Simulation summary

We ran phonons at Γ and the response to a field (r²SCAN+rVV10) on orthorhombic SnYNaTe₃ [Imm2, no. 44] (temperature: 600, bands: hse06, carriers: holes, doping: 19) and found that its static permittivity, as AMSET was given it is 35.5 and its polar phonon's effective energy is 18 meV.
We ran r2SCAN on trigonal MgBiKF₆ [P3̄1c, no. 163] and found that its mean Bader basin volume (K) is 20.7 Å³, its mean Bader basin volume (Bi) is 18.6 Å³, its mean Bader basin volume (Mg) is 4.5 Å³ and its mean Bader basin volume (F) is 17.9 Å³.
We ran r²SCAN+rVV10 on a film of SrF₂(110) on ZrMo₂O₈(001) and found that its work of separation is 0.726 J/m², its shortest distance across is 2.08 Å and its interface dipole is -1.56 eV.
When tetragonal La₂SrS₂F₄ [I4/mmm, no. 139] (temp. 300 K) is calculated with r2SCAN, the cubic forces at classical thermal displacements percent of harmonic is 16, the four phonon percent of heat carrying phonons scattering is 7 and the tunnelling percent of conductivity is 9.
We ran r2SCAN on cubic BiCa₆O₈ [Fm3̄m, no. 225] and found that its volume is 15 Å³ per atom.
When trigonal In₂Pt₂Te₅ [P3̄, no. 147] is calculated with r²SCAN+rVV10, the density is 7.79 g/cm³, the energy above competing phases is 42 meV/atom, the cohesive energy is 3.75 eV/atom and the states at Fermi level is 0.25 per eV per atom.
When tetragonal Pt₈Zr [I4/mmm, no. 139] is calculated with r2SCAN, the magnetic moment is 0.0 μB per atom.
We ran r2SCAN on monoclinic Au₅Cu₂ [C2/c, no. 15] and found that its states at Fermi level with spin-orbit coupling is 0.30 per eV per atom.
When orthorhombic NiLuGe₂ [Cmcm, no. 63] is calculated with r2SCAN, the resistivity at 300 K (a) is 21 μΩ cm, the resistivity at 300 K (b) is 47 μΩ cm and the resistivity at 300 K (c) is 22 μΩ cm.
When triclinic Hg₂BiI₂ [P1̄, no. 2] is calculated with r²SCAN+rVV10, the mean Bader basin volume (Bi) is 32.7 Å³, the mean Bader basin volume (Hg) is 30.8 Å³ and the mean Bader basin volume (I) is 43.0 Å³.
We ran r2SCAN on monoclinic Sc₂Ag₃GeSe₆ [C2/m, no. 12] and found that its mean Bader charge (Ag) is 0.44 e, its mean Bader charge (Sc) is 1.80 e, its mean Bader charge (Ge) is 0.83 e and its mean Bader charge (Se) is -0.96 e.
When monoclinic RuAgRbBr₆ [C2, no. 5] is calculated with r²SCAN+rVV10, the nearest neighbours (Ru–Br) is 2.47 Å, the nearest neighbours (Ag–Br) is 2.76 Å and the nearest neighbours (Rb–Br) is 3.33 Å.
We ran HSE06 on orthorhombic ordered Sc₀.₂₅Ga₀.₂₅Al₀.₅N [Pmm2, no. 25] and found that its theoretical band gap is 3.8 eV.
Measurements on Bi2SrO6 (P-31m) find a volume of 15.77 Å³/atom (diffraction). We ran r2SCAN on trigonal Bi₂SrO₆ [P3̄1m, no. 162] and found that its volume is 16 Å³ per atom.
We ran HSE06 on Al-site W in alpha-aluminium oxide [R3̄c, no. 167] and found that its zero phonon line (hole capture at charge 0) is 4.17 eV, its relaxation energy (hole capture at charge 0) is 1.07 eV, its mean phonon energy (hole capture at charge 0) is 96 meV, its lower bound on the Huang Rhys factor (hole capture at charge 0) is 11.2, its classical barrier to nonradiative capture (hole capture at charge 0) is 2.23 eV and its emission peak if radiative (hole capture at charge 0) is 3.10 eV.
We ran r2SCAN on tetragonal Zn₂Sr₃ [P4/mbm, no. 127] and found that its plasma frequency is 2.73 eV, its rms Fermi velocity is 3.29 ×10⁵ m/s, its resistivity times mean free path is 23.4 ×10⁻¹⁶ Ω m², its lowest plasma frequency is 2.63 eV, its highest plasma frequency is 2.92 eV and its resistivity times mean free path along best axis is 19.2 ×10⁻¹⁶ Ω m².
When monoclinic SnHgCu₂TeS₃ [Cm, no. 8] is calculated with GW (G0W0 from HSE06), the quasiparticle weight at valence top is 0.72 and the quasiparticle weight at conduction bottom is 0.76.
When free holes in alpha-boron [R3̄m, no. 166] is calculated with r²SCAN with spin–orbit coupling, the Seebeck coefficient at 900 K (doping 1e+18 per cm³) is 542 μV/K, the Seebeck coefficient at 900 K (doping 1e+19 per cm³) is 346 μV/K and the Seebeck coefficient at 900 K (doping 1e+20 per cm³) is 168 μV/K.
When orthorhombic AlZn₂Ag₃ [Cmmm, no. 65] is calculated with r2SCAN, the absorption of a small sphere in water (400 to 700 nm) is 14 μm²/μm³ and the absorption of a small sphere in water (700 to 1350 nm) is 4.3 μm²/μm³.
We ran PET-MAD-S 1.6 (machine-learned potential) on trigonal ordered Si₀.₅Ge₀.₅ [P3m1, no. 156] (+4.5% equibiaxial strain in (0001)) and found that its volume is 23 Å³ per atom.
Experiment gives Zn2SnO4 (inverse cubic spinel, Fd-3m) a bulk modulus of 150 GPa (300 K, high-pressure synchrotron powder XRD). Experiment gives Zn2SnO4 (spinel, Fd-3m) a density of 6.393 g/cm³ (X-ray density). When inverse spinel Zn2SnO4 [Imma] is calculated with r2SCAN, the shear modulus is 65.2 GPa, the Young's modulus is 173 GPa, the Poisson ratio is 0.32, the density is 6.42 g/cm³, the hydrostatic bulk modulus is 162 GPa and the universal anisotropy index is 0.69.
When tetragonal Ti₂Pr₂O₅S₂ [I4/mmm, no. 139] is calculated with PBEsol+SOC, the magnetic moment is 0.3 μB per atom.
We ran r²SCAN+U+rVV10 on monoclinic VMn₂Br₆ [C2/m, no. 12] and found that its theoretical band gap is 2.8 eV.
We ran HSE06 on Sr2BiAlS5 [Cmc21] and found that its theoretical band gap is 2.8 eV.
When YTa6C3S6 [C2/m] is calculated with r2SCAN, the permittivity at 633 nm (ε1) is 5.5 and the permittivity at 633 nm (ε2) is 6.6.
We ran r2SCAN on orthorhombic CuIr₅Zr₆ [Immm, no. 71] and found that its width of hyperbolic range is 0.00 eV and its mean interband ε2 from 800 to 2500 nm is 37.
We ran OFR2 on K2PdNiH6 [P-3m1] and found that its formation energy is -0.2 eV per atom.
We ran r2SCAN on cubic MoNbTi₂ [F4̄3m, no. 216] and found that its states at the Fermi level is 1.02 per eV per atom.
When tetragonal Mg₄BaGe₂ [P4₂/mnm, no. 136] is calculated with r2SCAN, the field gradient Vzz (Ba) is 2.88 ×10²¹ V/m², the field gradient's asymmetry (Ba) is 0.92, the quadrupole coupling size (Ba) is 16.5 MHz, the highest NQR line (Ba) is 9.31 MHz, the field gradient Vzz (Mg) is 0.73 ×10²¹ V/m² and the field gradient's asymmetry (Mg) is 0.46.
When tetragonal thulium vanadate [I4₁/amd, no. 141] (temp. 300 K) is calculated with r2SCAN, the lattice thermal conductivity (a) is 6.9 W/(m K), the lattice thermal conductivity (b) is 6.9 W/(m K) and the lattice thermal conductivity (c) is 8.6 W/(m K).
We ran r²SCAN+rVV10 on orthorhombic GaIn₂TlSe₄(010) [I222, no. 23] and found that its surface energy is 0.3 J/m².
We ran r2SCAN on orthorhombic ZnIrGe₂ [Cmcm, no. 63] and found that its nearest neighbours (Ge–Ge) is 2.54 Å and its nearest neighbours (Ir–Zn) is 2.55 Å.